DFT results

MgAg3ZnAl (space group #63) by r2SCAN → mean Bader atomic volume of magnesium 5.9 Å3, mean Bader atomic volume of silver 21.3 Å3, mean Bader atomic volume of zinc 16.1 Å3, mean Bader atomic volume of aluminum 13.4 Å3
TlH2AsO4 (space group I-42d) by r2SCAN → computed energy band gap 4.61 eV
HfRhIrSn (space group I-4m2) by r2SCAN → computed energy band gap 0.00 eV
Tl2SrPuSe4 (space group #10) by r2SCAN+rVV10 → energy above the convex hull 34 meV/atom, cohesive energy Ec 4.01 eV per atom, volumetric mass density 7.24 g/cc, SOC-corrected formation energy -1.330 eV per atom
Sr2Ca3Rh2 (space group #12) by r2SCAN → absorptive part of the interband relative permittivity at 0.5 eV 43, absorptive part of the interband relative permittivity at 0.75 eV 28, absorptive part of the interband relative permittivity at 1 eV 23, absorptive part of the interband relative permittivity at 1.25 eV 19, absorptive part of the interband relative permittivity at 1.5 eV 17, absorptive part of the interband relative permittivity at 2 eV 14
Rb2Ag2CaBr6 (space group #12) by r2SCAN+rVV10 shifted to the HSE06 gap → n(589 nm) at 15° from c 1.79, refractive index for 589 nm light polarised parallel to the b-axis 1.82, real part of the refractive index at 589 nm with the electric field 15° off the a axis 1.87
Ni2Sb2Se5 (space group #10) by r2SCAN+rVV10 → largest atom-resolved magnetic moment 1.17 μ_B, magnetization 0.01 T, abs((N_↑ − N_↓)/(N_↑ + N_↓)) at EF 27 %
FeRhAs (space group #11) by r2SCAN + spin-orbit coupling → orbital magnetic moment of rhodium with spins along the b axis 0.006 μ_B
Pt6Cu5Si (space group Cmmm) by r2SCAN → bare conduction-electron plasma energy Ep 5.85 eV, minimum Drude plasma frequency over polarization directions 5.21 eV, −ε1/ε2 at 633 nm 0.23, solar absorptance of an opaque sample 35 %, T_lum (film thickness 10 nm) 24 %, width of the hyperbolic frequency range 0.00 eV
Sr3Pd2Au3 (space group #63) by PBEsol → mean atomic volume 24.3 Å³ per atom
PrP3O9·3H2O (space group #174) by r2SCAN → k²_max (thickness-shear mode) 2.3 %, maximum e31,f of a clamped film 0.22 C/m², maximum energy harvesting figure of merit 0.86 GPa
MgLaScZrO (space group #47) by PBEsol (remark: doubtful: the cell and its end members may not have kept one structure) → ΔH_mix relative to MgSc2ZrO (P4/mmm) and MgLa2ZrO (P4/mmm) 69.02 meV/atom
Pt (111) on Ru5Si3 (100), lattice match 3 by r2SCAN+rVV10 → work of interfacial separation 4.47 J m⁻², minimum interfacial distance 2.32 angstrom, work function of Pt minus that of Ru5Si3 1.25 eV
ZrPd5 (space group #12) by r2SCAN → CIE 1976 lightness 80, colour parameter a* 0.00, CIE b* -1, CIE 1976 a,b chroma 1
Mn3Ni3As2P (space group #189) by r2SCAN → Vzz(P) 0.65 ×10²¹ V/m², phosphorus electric field gradient (EFG) asymmetry parameter 0.99
TmAuAl (space group #62) by r2SCAN → mean atomic volume 20.0 Å³ per atom
MnCoIr6 (space group #123) by r2SCAN → bare conduction-electron plasma energy Ep 5.75 eV, minimum Drude plasma frequency over polarization directions 5.25 eV, −ε1/ε2 at 633 nm 0.34, solar absorptance of an opaque sample 25 %, T_lum (film thickness 10 nm) 10 %, width of the hyperbolic frequency range 0.00 eV
Li2LaRuO6 (space group #225) by MACE-MPA-0 (machine-learned potential) → mean atomic volume 15.0 Å³ per atom
LaIrPdGe2 (space group P4/nmm) by r2SCAN → second-order elastic constant C11 199 GPa, second-order elastic constant C12 81.9 GPa, second-order elastic constant C13 125 GPa, second-order elastic constant C33 181 GPa, second-order elastic constant C44 49.5 GPa, second-order elastic constant C66 15.8 GPa
Ca(NH2)2 (space group P21/c) by r2SCAN → number of electrons in occupied 2p states per N atom 4.5, DOS-weighted average of E − E_VBM over occupied N 2p states -2.67 eV, number of electrons in occupied 1s states per H atom 0.4, DOS-weighted average of E − E_VBM over occupied H 1s states -5.80 eV
CaSb2Te4 (space group #166), hole transport by HSE06 + spin-orbit coupling → maximum S²σ/τ at room temperature 3.7 ×10¹⁰ W/(m K² s)
Zr3Ru2Pt (space group P4/mmm), +3% biaxial strain in the (001) plane by PBEsol → mean atomic volume 17.5 Å³ per atom
Sc0.733Y0.267S (space group Fm-3m), random alloy by r2SCAN → mean atomic volume 18.6 Å³ per atom
Y3Rh (space group #62), (1 0 0) slab, outermost layer 2 Y, subsurface Rh by r2SCAN → surface energy 1.20 J m⁻²
Pd2TeS (space group #115) by r2SCAN → formation energy per atom -0.30 eV per atom
YAuIn2 (space group #139), (1 0 1) slab by r2SCAN → surface energy 0.99 J m⁻²
Mn2RuAl (space group #216) by r2SCAN → volumetric mass density 7.12 g/cc, decomposition energy (negative if stable) 17 meV/atom, cohesive energy Ec 4.47 eV per atom, DOS at EF 0.34 per eV per atom
MgCdSe2 (space group #26), neutral selenium monovacancy (site 2 of 2), 32 atoms/cell by DD-r2SCANH → computed maximum gap around the Fermi energy 3.305 eV, computed gap between the highest occupied and lowest unoccupied levels 3.305 eV
kesterite Cu2ZnGeSe4 by r2SCAN → computed smallest direct gap 0.31 eV; vs experiment: band gap = 1.38 eV (powder, diffuse reflectance)
Y3CuAl3Ge2 (space group P31m), neutral Al-on-Ge antisite, 27-atom cell, from the pure elements by LDA (remark: doubtful: it includes the strain energy of another functional's geometry) → defect formation energy 0.84 eV
Fm-3m TiN(100) on I4/mmm Dy2O2Te(101) by r2SCAN+rVV10 (remark: this method failed a lab check: work of separation) → work of interfacial separation 0.860 J m⁻²
YCoPdGe2 (space group #119) by r2SCAN → N_4d(EF) of Y in states/(eV·Y atom) 0.52, N_3d(EF) of Co in states/(eV·Co atom) 0.56, N_4d(EF) of Pd in states/(eV·Pd atom) 0.17, N_4s(EF) of Ge in states/(eV·Ge atom) 0.028, N_4p(EF) of Ge in states/(eV·Ge atom) 0.21